Simulation summary

With DFT (r2SCAN), we obtain for Bi₃NZr₅ (space group P6₃/mcm) a plasma frequency of 2.48 eV, a rms Fermi velocity of 2.61 ×10⁵ m/s, a resistivity times mean free path of 23.1 ×10⁻¹⁶ Ω m², a lowest plasma frequency of 1.77 eV, a highest plasma frequency of 3.49 eV and a resistivity times mean free path along best axis of 12.9 ×10⁻¹⁶ Ω m².
Calculations on Pd₄Pt₅Sc₄ (space group I4/m) with DFT (r2SCAN) yield a states at Fermi level with spin-orbit coupling of 0.39 per eV per atom.
With DFT (r2SCAN), we obtain for Ag₂Se₃Si (space group Cc) (at 3 gigapascals) a volume of 22.1 Å³ per atom.
With r2SCAN+rVV10, we obtain for Zr4BN3 (space group R-3m) a shear modulus of 151 GPa and a Young's modulus of 373 GPa.
With DFT (r2SCAN), we obtain for In₂MgRh₃ (space group P-3m1) an electrons per atom (filled shells, Rh 4d) of 8.6, a band centre from the Fermi level (filled shells, Rh 4d) of -2.15 eV, an electrons per atom (filled shells, In 5s) of 1.1, a band centre from the Fermi level (filled shells, In 5s) of -6.51 eV, an electrons per atom (filled shells, In 5p) of 2.2 and a band centre from the Fermi level (filled shells, In 5p) of -3.55 eV.
With DFT (r2SCAN), we obtain for C₂LaPa (space group R-3m) a volume of 18.3 Å³ per atom.
Calculations on ScCm₂NbO₇ (space group Imma) with DFT (r2SCAN) yield an electrons per atom (filled shells, Sc 3d) of 1.1, a band centre from the valence band top (filled shells, Sc 3d) of -3.13 eV, an electrons per atom (filled shells, Cm 6d) of 1.1, a band centre from the valence band top (filled shells, Cm 6d) of -3.65 eV, an electrons per atom (filled shells, Cm 5f) of 7.1 and a band centre from the valence band top (filled shells, Cm 5f) of -1.30 eV.
Calculations on Al₂Pd₃Ti (space group P4/mmm) with DFT (r2SCAN) yield a net moment of 0.00 μB per atom.
With DFT (r2SCAN), we obtain for Ag₂CoCr₂S₆ (space group C2/m) (absolute temperature 600 K) (remark: metallic, and in good metals electrons carry most of the heat; the lattice part leaves out scattering by electrons, so may be too high) a lattice thermal conductivity of 3.0 W/(m K), an isotopically pure lattice thermal conductivity of 3.0 W/(m K), a lattice thermal conductivity in 100 nm grains of 2.5 W/(m K), a lattice thermal diffusivity of 1.4 mm²/s, an isochoric heat capacity of 2.07 MJ/(m³ K) and a heat capacity weighted anharmonic linewidth percent of frequency of 5.3.
Calculations on Co₃La₂NiP₄ (space group P-4m2) with DFT (r2SCAN) yield an electrons per atom (filled shells, La 5d) of 2.4, an electrons per atom (filled shells, La 4f) of 0.2, a band centre from the Fermi level (filled shells, La 4f) of -2.02 eV, an electrons per atom (filled shells, Co 3d) of 7.9, a band centre from the Fermi level (filled shells, Co 3d) of -1.90 eV and an electrons per atom (filled shells, Ni 3d) of 8.8.
With hybrid DFT (HSE06), we obtain for Al₂RhSrZn (space group I4mm) a lowest optical phonon at the zone centre (negative if imaginary) of 105.8 cm⁻¹.
With r2SCAN+U, we obtain for Fe(SO4)F (space group C2/c) (at 300 K) a frequency below which heat is carried (50%) of 65 cm-1.
Calculations on FeI₁₂Y₇ (space group R-3) with r2SCAN+rVV10 yield a gap slope with pressure of -100 meV/GPa, a calculated gap slope with log volume of 2.18 eV, a log moment slope with log volume of 0.82 and a hydrostatic bulk modulus of 21.7 GPa.
With DFT (PBEsol), we obtain for CaMn₂P₂ (space group I4/mmm) (non-spin-polarized) a density of states within about 0.4 eV of the Fermi level of 1.008 states/eV per atom and an energy relative to the ferromagnetic start of 51.92 meV per Mn atom.
With HSEsol, we obtain for GeS₈V₄ (space group F-43m) a calculated band gap of 0.98 eV. Experimentally, GeS8V4 (F-43m) has a band gap of 0.3 eV (single crystal, dc resistivity).
Calculations on LiNiO₄Sn (space group Imma) with r2SCAN+U yield a mean electron mass of 2.30 electron masses.